Calculated properties

Formula  Space group  System  Method  Remark  Result  experiment
P2/c InNbO4(010) on R-3m NaHF2(01-12)  -  -  r²SCAN+rVV10 with HSE06 band edges  -  valence-band offset (film minus the substrate) 2.73 eV; conduction-band offset (film minus the substrate) -1.82 eV  -
Y3RhSn2  Pnma  -  r²SCAN  -  PDOS(EF) of yttrium 4d orbitals per eV per atom of Y 0.46; PDOS(EF) of rhodium 4d orbitals per eV per atom of Rh 0.28; PDOS(EF) of tin 5s orbitals per eV per atom of Sn 0.010; PDOS(EF) of tin 5p orbitals per eV per atom of Sn 0.23  -
LiTlZrF6  #163  -  r²SCAN  -  electric field gradient Vzz at Li -0.063 ×10²¹ V/m²; asymmetry parameter of the electric field gradient at Li 0.00; unsigned quadrupole coupling constant (QCC) of Li 0.061 MHz; highest zero-field quadrupole resonance frequency of the Li nuclei 0.031 MHz; electric field gradient Vzz at Tl -5.20 ×10²¹ V/m²; asymmetry parameter of the electric field gradient at Tl 0.00  -
Sc4Pd2CuAu  #166  -  r²SCAN  -  bare intraband plasma frequency ħω_p 5.45 eV; lowest-energy plasmon 12.03 eV; quasi-static Q_LSPR (−ε1/ε2) at 633 nm 0.86; solar absorptance αs (opaque) 38 %; T_vis of a 10 nm film 63 %; hyperbolic bandwidth 0.00 eV  -
Zr5NbC5  #12  (001)-oriented surface, outermost layer half a plane of Zr, subsurface ZrC  r²SCAN  -  surface energy per unit area 2.37 J/m2  -
AuInTe2  #121  hole transport  HSE06 + SOC  -  thermopower at room temperature for a doping level of 1e+18 cm⁻³ 578 μV/K; thermopower at room temperature for a doping level of 1e+19 cm⁻³ 380 μV/K; thermopower at room temperature for a doping level of 1e+20 cm⁻³ 188 μV/K; thermopower at room temperature for a doping level of 1e+21 cm⁻³ 57 μV/K  -
Sc2Co2In  #71  -  r²SCAN  -  indium 5p occupation number per atom 2.7; In 5p-band center vs. EF (occupied states) -2.69 eV  -
Ga4TeS3  Cm  sheet, 2 layers  rVV10  -  cleavage energy Ecl 0.32 J/m2  -
IrInS  #31  -  mBJ  -  hole effective mass mh* harmonically averaged over directions 0.612 mₑ  -
Al7BN8  #8  chromium on the aluminum site (Cr_Al), site 4b at 0.34 0.24 0.17  r²SCAN with HSE06 band edges  -  trap level Et − Ev (0/−1) 3.62 eV; trap depth Ec − Et (0/−1) 1.47 eV; trap level Et − Ev (−1/−2) 4.58 eV; trap depth Ec − Et (−1/−2) 0.50 eV  -
SrTi4O8  #2  (011)-oriented surface, outermost layer half a plane of O, subsurface half a plane of O and Ti, from the bulk band edges  r²SCAN+U  -  CBM depth below vacuum 4.33 eV  -
Zr2NiAsP  P63/mmc  -  r²SCAN  -  phonon energy at 50% accumulation of the 77 K electrical resistivity 15 meV  -
Ta2Se8I  #97  -  r²SCAN+rVV10  -  shortest Se–Se distance 2.41 Å; dNN(Ta–Se) 2.60 Å; dNN(Se–I) 3.23 Å  -
Cu2Cd3P10  #160  -  r²SCAN  -  electric field gradient Vzz at Cd -5.65 ×10²¹ V/m²; asymmetry parameter of the electric field gradient at Cd 0.56  -
VWCrRh9  #160  -  r²SCAN  -  rhodium 4d occupation number per atom 8.2; Rh 4d-band center vs. EF (occupied states) -3.22 eV  -
HfZn3  Cmcm  -  r²SCAN  -  ⟨V_Bader⟩(Hf) 15.1 Å^3; ⟨V_Bader⟩(Zn) 15.9 Å^3  -
ordered Mg0.2Hg0.2Zn0.6Se  #160  -  GGA-PBEsol  -  min. optical phonon freq. at Γ (imag. as negative) 22.50 cm-1  -
α-quartz GeO2  #152  complex formed by yttrium on the germanium site and nitrogen on the oxygen site (Y_Ge–N_O)  PBE0  N_O–Y_Ge(+3) can rearrange into a lower defect; N_O–Y_Ge(+3) may not be converged; N_O–Y_Ge can rearrange into a lower defect; the host may rearrange around N_O–Y_Ge(+2); a lower state of N_O–Y_Ge(+3) may be missing  trap level Et − Ev (+3/+2) 0.53 eV  -
Tl4V2O7  #164  hole transport  HSE06 + SOC  -  thermopower at room temperature for a doping level of 1e+18 cm⁻³ 436 μV/K; thermopower at room temperature for a doping level of 1e+19 cm⁻³ 244 μV/K; thermopower at room temperature for a doping level of 1e+20 cm⁻³ 91 μV/K; thermopower at room temperature for a doping level of 1e+21 cm⁻³ 31 μV/K  -
orthorhombic Cu3Sn (100) deposited on trigonal ZrS2 (0001)  -  -  r²SCAN+rVV10  -  shortest nearest-neighbor distance across the interface 2.37 Å; dipole potential step across the interface -0.67 eV  -
CsFe2Se3  #63  -  r²SCAN+rVV10  -  ΔE_hull 0.0 meV atom⁻¹; crystal binding energy relative to isolated atoms 3.94 eV per atom; ρ 4.85 g/cc  -
La3Rh4In7  C2/m  -  r²SCAN  -  indium 5s occupation number per atom 1.1; In 5s-band center vs. EF (occupied states) -5.75 eV; indium 5p occupation number per atom 1.9; In 5p-band center vs. EF (occupied states) -2.74 eV  -
Y3GaO6  #36  at 12 GPa  HSE  -  longest Ga–X distance (X = first-shell neighbor) 1.853 Å; volumetric strain -6.712 %  -
MnZrF6·5H2O  #5  -  r²SCAN+U+rVV10 shifted to the HSE06 gap  -  static index of refraction (electronic only) 1.50; high-frequency dielectric constant 2.24; refractive index at a wavelength of 589 nm 1.50; zero-frequency electronic birefringence Δn(0) 0.025; optical birefringence at 589 nm 0.026; Abbe value 77  -
CdZnTe2  P-4m2  -  r²SCAN  -  mean atomic volume 31.8 A^3/atom  -
SrZr(PO4)2  #2  zirconium interstitial (Zr_i)  DD-RSH-CAM  -  trap level Et − Ev (+4/+3) 4.45 eV; trap depth Ec − Et (+4/+3) 3.97 eV; trap level Et − Ev (−1/−2) 7.82 eV; trap depth Ec − Et (−1/−2) 0.60 eV  -
La3PSe2  #164  -  r²SCAN+rVV10  -  PDOS(EF) of lanthanum 5d orbitals per eV per atom of La 0.63; PDOS(EF) of lanthanum 4f orbitals per eV per atom of La 0.14; PDOS(EF) of phosphorus 3p orbitals per eV per atom of P 0.073; PDOS(EF) of selenium 4p orbitals per eV per atom of Se 0.059  -
ceria (CeO2)  Fm-3m  interstitial Ce  r²SCAN with HSE06 band edges  further charges may be stable  zero-phonon line for hole capture in charge state +3 2.30 eV; reorganisation energy λ for hole capture by a centre of charge +3 0.36 eV; photoluminescence peak energy for radiative recombination of a valence-band hole with the defect in charge state +3 1.94 eV; spectral width of the emission at room temperature (h⁺ capture, initial q = +3) 0.32 eV  -
CaHfN2  #166  -  r²SCAN  -  dNN(Hf–N) 2.24 Å; dNN(Ca–N) 2.48 Å  -
EuAuAs  #194  -  r²SCAN  -  net spin moment 2.33 μB/atom  saturation moment per atom 2.267 μB (in a saturating field, along c, 2 K, magnetisation isotherm)
LaBiZnO4  #15  -  r²SCAN+rVV10  -  net spin moment 0.00 μB/atom  -
Ni3AgSn2Sb  #8  at 4 GPa  r²SCAN  -  density of electronic states g(E) within roughly 0.2 eV on either side of the Fermi level 0.408 states/eV per atom  -